Computed values

HSE06+SOC gives CB electrons in SnAu$_2$SrS$_4$ (space group I222) a S (600 K, doping 1e+18 cm⁻³) of -468 uV/K, a S (600 K, doping 1e+19 cm⁻³) of -273 uV/K, a S (600 K, doping 1e+20 cm⁻³) of -107 uV/K and a S (600 K, doping 1e+21 cm⁻³) of -47 uV/K.
r2SCAN gives PtCuBa$_2$Ge$_6$ (space group Amm2) an average DOS within approximately ±0.2 eV of the Fermi level of 0.316 states/eV per atom.
r²SCAN+rVV10 predicts that the (20$\bar{1}$) face of InTeI (space group P2$_1$/c) (terminated by I over Te and In, from the bulk band edges) has a surface electron affinity (EA) of 4.38 eV.
HSE06 predicts that iron(II) pyrophosphate (space group C2/m) has a calculated band gap of 3.76 eV.
HSE06 gives full-Heusler SnNbNi$_2$ a T$_D$ of 342 K. Measurements on it find a Debye temperature of 208 K (calorimetric, low-temperature specific heat).
HSE06 predicts that an As substitutional on Ge adjacent to a Ge monovacancy (As$_{\mathrm{Ge}}$–V$_{\mathrm{Ge}}$) in rutile germania (space group P4$_2$/mnm) (remark: As_Ge–v_Ge(+1) can rearrange into a lower defect; the host may rearrange around As_Ge–v_Ge(+1); As_Ge–v_Ge can rearrange into a lower defect) has a net spin moment at charge +1 of 2 μB.
B3LYP gives rutile manganese difluoride (remark: in its own antiferromagnetic order) a total magnetic moment per atom of 0.00 Bohr magnetons per atom.
r2SCAN gives ZrBaN$_2$ (space group P4/nmm) a vibrational Helmholtz free energy at 50 K of 53 meV per atom, a vibrational Helmholtz free energy at 100 K of 50 meV per atom, a vibrational Helmholtz free energy at 200 K of 36 meV per atom, a vibrational Helmholtz free energy at 298 K of 14 meV per atom, a vibrational Helmholtz free energy at 600 K of -94 meV per atom and a vibrational Helmholtz free energy at 1000 K of -293 meV per atom.
HSE06+SOC predicts that the junction between Ge and In$_{0.125}$Al$_{0.5}$Ga$_{0.375}$As, strained to Ge (110) (remark: this method failed a lab check: barrier for electrons) has a CBM of In$_{0.125}$Al$_{0.5}$Ga$_{0.375}$As relative to Ge of 0.284 eV.
r²SCAN+rVV10 predicts that the K$_3$AuO(110)/La$_2$Sn$_2$O$_7$(100) interface has a shortest interatomic distance across the interface of 2.02 Å.
r2SCAN predicts that Hf2Ta2O9 (space group Pma2) has a formation energy of -3.39 eV atom⁻¹.
r²SCAN+rVV10 shifted to the HSE06 gap gives PuK$_3$Sb$_2$Te$_6$ (space group C2/m) a calculated onset–gap separation (E$_{onset}$ − E$_{gap}$) of 0.14 eV, a direct absorption edge (α = 10 μm⁻¹) of 2.80 eV, an optical absorption coefficient for vertical transitions at a wavelength of 589 nm of 1.5 per μm and a limiting efficiency of a 0.5-micrometre-thick solar cell based on the direct absorption spectrum of 17.3 %.
r²SCAN+rVV10 shifted to the HSE06 gap gives K3Ce2USe6 (space group C2/m) a calculated onset–gap separation (E$_{onset}$ − E$_{gap}$) of 0.04 eV, a direct absorption edge (α = 10 μm⁻¹) of 1.40 eV, an optical absorption coefficient for vertical transitions at a wavelength of 589 nm of 3.7 per μm and a limiting efficiency of a 0.5-micrometre-thick solar cell based on the direct absorption spectrum of 29.5 %.
r²SCAN+U predicts that Cr$_2$Ga$_4$O$_9$ (space group P$\bar{3}$c1) has a vibrational Helmholtz free energy at 50 K of 74 meV per atom, a vibrational Helmholtz free energy at 100 K of 74 meV per atom, a vibrational Helmholtz free energy at 200 K of 68 meV per atom, a vibrational Helmholtz free energy at 298 K of 55 meV per atom, a vibrational Helmholtz free energy at 600 K of -17 meV per atom and a vibrational Helmholtz free energy at 1000 K of -168 meV per atom.
r²SCAN, against HSE06's band edges gives a F substitutional on O (F$_{\mathrm{O}}$) in WIn$_6$O$_{12}$ (space group R$\bar{3}$) a donor CTL below the CB minimum of 0.21 eV and an energy separation between the deepest defect level and the nearest band edge of 0.21 eV.
r²SCAN+rVV10 predicts that MoTaSe$_4$ (space group P$\bar{6}$m2) has an unscreened free-electron (Drude) plasma energy of 1.67 eV, a smallest eigenvalue of the unscreened plasma frequency tensor of 0.47 eV, a position of the lowest plasmon resonance of 21.28 eV, an interband absorption edge of 1.10 eV, a fraction of incident sunlight absorbed by an opaque specimen of 65 % and a daylight transmittance of a 10 nm film of 41 %.